Simulation summary

At the vdW-DF-cx level, a 2D form of Hf3S5Se (Cm, no. 8) (1L) shows a calculated min. direct gap of 1.100 eV. Experiment gives bulk Hf3S5Se (alloy, P-3m1) a band gap of 1.73 eV (300 K, optical absorption edge).
At the GW (G₀W₀@PBE) level, β-CuCl shows a calculated energy band gap of 1.7 eV. As measured, CuCl (F-43m) has an optical gap of 3.2 eV (Z3 exciton absorption).
At the r²SCAN+rVV10 level, NaSr2IO6 (R-3, no. 148) shows a calculated density of 5.27 g/cm^3, a decomposition energy (negative if stable) of -53 meV per atom and a cohesive energy of the solid of 4.41 eV/atom.
At the GGA-PBE level, a 2D form of PtSiSe2TeS (Cm, no. 8) (N = 2 layers) (remark: doubtful: it includes the strain energy of another functional's geometry) shows a cleavage energy of -0.1 J m-2.
According to GGA-PBEsol, RuO2 (P4_2/mnm, no. 136) (+1% uniaxial deformation along [001]) has a ρ0λ along c of 11.39 10⁻¹⁶ Ω m², a total energy per atom referenced to zero strain of 1.299 meV per atom and a uniaxial stress (+ tensile, − compressive) of 4.246 GPa.
According to r²SCAN+U+rVV10, MnBr2 (I-42d, no. 122) has a largest atomic magnetic moment of 4.41 μ_B, a saturation magnetisation μ_0M_s of 0.00 T and an energy of the lowest non-ferromagnetic order relative to the ferromagnetic state of -40 meV per magnetic atom. In the lab, MnBr2 (trigonal, P-3m1) shows an ordered moment of 5 μB (for Mn, 1.35 K).
According to r²SCAN+rVV10, AgAuBr4 (Ibam, no. 72) (treated as non-magnetic) has a calculated density of 6.25 g/cm^3 and a cohesive energy of the solid of 2.39 eV/atom.
According to GGA-PBE, LiMg2In (Fm-3m, no. 225) (wavelength: 250, thickness: 10) has a C* of 1, a solar-weighted absorptance of a planar surface of 25 %, a visible light transmittance of a 10 nm thick film of 12 % and a width of the photon-energy interval showing hyperbolic behaviour of 0.00 eV.
According to GGA-PBEsol, CaMg3O4 (Pm-3m, no. 221) has an isotropic average of the lattice thermal conductivity tensor at 300 K of 13.89 W/m-K and a Tr(κL)/3 at 300 K with zero isotopic mass variance of 14.07 W/m-K.
According to r²SCAN+rVV10, RuPo2 (P-31m, no. 162) has a V/N of 26 A^3/atom.
According to rSCAN, ZnTe (F-43m) (-1.5% biaxial strain in the (110) plane) has a hole conductivity effective mass (directional harmonic mean) of 0.230 m_e, a total energy per atom referenced to zero strain of 4.603 meV per atom and a mean in-plane stress σ∥ (positive = tensile) of -1.560 GPa. In experiments on unstrained ZnTe (zincblende, F-43m), the hole mass is 0.6 m_e.
At the PBEsol+DMFT at 600 K with J = 0.38 eV level, K2ZnMn2O7 (P-421m) (j: 0.38, double counting: following, kelvin: 600) shows a magnetic-ion contribution to the states at the poorer edge of the DMFT gap (0 if there is no gap or a wide band sets it) of 60 %.
According to GGA-PBEsol, LaRh3B (Pm-3m, no. 221) has an isotropic Poisson ratio (VRH) of 0.329, a longitudinal wave velocity of the polycrystalline aggregate of 5.287 km/s, an aggregate shear-wave velocity VS of 2.668 km/s and an elastic-constant Debye temperature TD of 360.6 K.
At the r²SCANh level, Mg2ZnWO6 (R3, no. 146) shows a net spin moment of 0.0 μB/atom.
According to r²SCAN, CoVO3 (P-1, no. 2) has a calculated density of 5.31 g/cm^3.
At the r²SCAN+D4 level, Se2Br (Cm, no. 8) shows a lattice energy of 151.6 kJ/mol.